{"formula": "RbZnBe3F9", "sg": "P-6c2", "case": "holes", "xc": "r²SCAN+SOC", "remark": "The holes are so heavy that they may hop rather than move in bands, which the calculation assumes", "Seebeck coefficient at 600 K and a carrier concentration of 1e+18 cm⁻³ [μV/K]": 846, "Seebeck coefficient at 600 K and a carrier concentration of 1e+19 cm⁻³ [μV/K]": 647, "Seebeck coefficient at 600 K and a carrier concentration of 1e+20 cm⁻³ [μV/K]": 448, "Seebeck coefficient at 600 K and a carrier concentration of 1e+21 cm⁻³ [μV/K]": 247}
{"formula": "CaAg4Al8", "sg": "I4/mmm", "xc": "DFT (r2SCAN)", "real part ε1 of the complex permittivity for 633 nm light": -9.2, "imaginary part of the dielectric function at 633 nm": 38}
{"formula": "PbCd4S4Se", "sg": "R3m", "xc": "optB86b-vdW", "remark": "doubtful: it includes the strain energy of another functional's geometry", "formation energy from the elements [eV atom⁻¹]": -0.59}
{"formula": "trogtalite (CoSe2)", "xc": "DFT (r2SCAN)", "F_vib including zero-point energy at 50 K [meV/atom]": 33, "F_vib including zero-point energy at 100 K [meV/atom]": 30, "F_vib including zero-point energy at 200 K [meV/atom]": 14, "F_vib including zero-point energy at 298 K [meV/atom]": -13, "F_vib including zero-point energy at 600 K [meV/atom]": -139, "F_vib including zero-point energy at 1000 K [meV/atom]": -365}
{"formula": "Dy2Te4SO14", "sg": "P-1", "xc": "DFT (r2SCAN)", "G [GPa]": 28.4, "Young's modulus (Y) [GPa]": 72.6, "transverse contraction ratio": 0.28, "crystallographic density Dx [g/cc]": 5.99, "inverse volume compressibility [GPa]": 51.2, "universal elastic anisotropy (AU)": 1.3}
{"formula": "AgLaOS", "sg": "Cmme", "xc": "DFT (LDA)", "mean atomic volume [Å³/atom]": 18.4, "lab value": "AgLaOS (P4/nmm): volume 18.53 Å³/atom (diffraction)"}
{"formula": "WO5P", "sg": "C2/c", "xc": "r²SCAN+U shifted to the HSE06 gap", "long-wavelength limit of the optical refractive index n∞": 2.09, "electronic dielectric constant": 4.36, "optical constant n at 589 nm": 2.12, "birefringence Δn at long wavelengths": 0.362, "birefringence Δn at 589 nm": 0.248, "direct absorption edge (α = 1 μm⁻¹) [eV]": 1.32}
{"formula": "MgSiO3 post-perovskite", "sg": "Cmcm", "case": "+1% uniaxial deformation along [010]", "xc": "r²SCAN+D4", "remark": "without LO-TO splitting", "ω_max(Γ) [cm⁻¹]": 834, "lab value": "unstrained MgSiO3 (R-3): highest zone-centre phonon 802 cm⁻¹ (powder, 293 K, Raman spectroscopy)"}
{"formula": "Pd12BaSi6", "sg": "R-3m", "xc": "DFT (r2SCAN)", "plasma energy ħω_p [eV]": 3.11, "Fermi-surface rms average of vF [×10⁵ m/s]": 3.61, "bulk resistivity × electron mean free path [×10⁻¹⁶ Ω m²]": 19.8, "minimum unscreened plasma frequency [eV]": 2.95, "largest principal plasma frequency [eV]": 3.40, "ρλ product along the best axis [×10⁻¹⁶ Ω m²]": 17.4}
{"formula": "NiRhIr", "sg": "I4mm", "xc": "DFT (r2SCAN)", "ρλ figure of merit along the worst transport axis [×10⁻¹⁶ Ω m²]": 4.76}
{"formula": "CuPt6Pd5", "sg": "Immm", "xc": "DFT (r2SCAN)", "mean atomic volume [Å³/atom]": 14.8}
{"formula": "ordered TiTa0.5Nb1.5", "sg": "P-1", "xc": "DFT (r2SCAN)", "average QTAIM charge of Ti [e]": 0.85, "average QTAIM charge of Ta [e]": -0.68, "average QTAIM charge of Nb [e]": -0.34}
{"formula": "Sr3Si2P4", "sg": "C2/c", "xc": "r²SCAN+rVV10", "root-mean-square displacement of Sr along one axis at 0 K [Å]": 0.044, "root-mean-square displacement of Si along one axis at 0 K [Å]": 0.049, "root-mean-square displacement of P along one axis at 0 K [Å]": 0.051}
{"formula": "VEu2F8", "sg": "P-1", "xc": "r²SCAN+U", "distance between the nearest vanadium and fluorine atoms [Å]": 1.87, "distance between the nearest europium and fluorine atoms [Å]": 2.32}
{"formula": "Ag2Pd9Mo", "sg": "P4/mmm", "xc": "DFT (r2SCAN)", "width of the hyperbolic region [eV]": 0.00, "average imaginary part of the interband relative permittivity (800–2500 nm)": 62}
{"formula": "L10 PtCo", "sg": "P4/mmm", "xc": "DFT (r2SCAN)", "density of electronic states g(E) within roughly 0.2 eV on either side of the Fermi level [states/eV per atom]": 0.758, "mean Fermi velocity ⟨vF⟩ [10⁵ m/s]": 4.587, "spin polarization near EF [%]": -61.65, "highest spin magnetic moment among all atomic sites [Bohr magnetons]": 2.184, "lab value": "ordered moment 1.7 μB (for Co, on a powder)"}
{"formula": "AuPdCa2N", "sg": "P4/mmm", "xc": "DFT (r2SCAN)", "average Bader volume per Ca atom [Å³]": 13.1, "average Bader volume per Pd atom [Å³]": 22.2, "average Bader volume per Au atom [Å³]": 33.6, "average Bader volume per N atom [Å³]": 13.3}
{"formula": "hexagonal BN", "case": "B vacancy neighboring a N vacancy", "xc": "PBE0", "remark": "v_B can rearrange into a lower defect", "pair binding energy (positive if bound) for V_B^- + V_N^+ → (V_B-V_N)^0 [eV]": 4.69, "pair binding energy (positive if bound) for V_B^- + V_N^0 → (V_B-V_N)^- [eV]": 5.99}
{"formula": "Ga3Ru4Ti", "sg": "I4/mmm", "xc": "DFT (r2SCAN)", "G [GPa]": 107, "Young's modulus (Y) [GPa]": 278}
{"formula": "Ga4Mg", "sg": "Imma", "xc": "DFT (r2SCAN)", "G [GPa]": 12.3, "Young's modulus (Y) [GPa]": 34.4, "transverse contraction ratio": 0.40, "crystallographic density Dx [g/cc]": 5.59, "inverse volume compressibility [GPa]": 57.0, "universal elastic anisotropy (AU)": 1.8}
{"formula": "SnGa6Zn2", "sg": "C2/m", "xc": "DFT (r2SCAN)", "plasma energy ħω_p [eV]": 7.49, "Fermi-surface rms average of vF [×10⁵ m/s]": 10.8, "bulk resistivity × electron mean free path [×10⁻¹⁶ Ω m²]": 10.1, "minimum unscreened plasma frequency [eV]": 7.21, "largest principal plasma frequency [eV]": 7.77, "ρλ product along the best axis [×10⁻¹⁶ Ω m²]": 9.33}
{"formula": "Bi3SbS4Br4", "sg": "P1", "case": "+2.4% biaxial strain in (100), no Poisson relaxation", "xc": "rVV10", "lowest optical phonon frequency at Γ (imaginary shown as negative) [cm⁻¹]": 31.77}
{"formula": "Al7Zn2Ni9", "sg": "P-31m", "xc": "DFT (r2SCAN)", "formation energy from the elements [eV atom⁻¹]": -0.58}
{"formula": "BiAu6PtBa2", "sg": "C2/m", "xc": "DFT (r2SCAN)", "reflectivity (450 nm) [%]": 50, "reflectivity (550 nm) [%]": 56, "reflectivity (633 nm) [%]": 58, "reflectivity (650 nm) [%]": 58}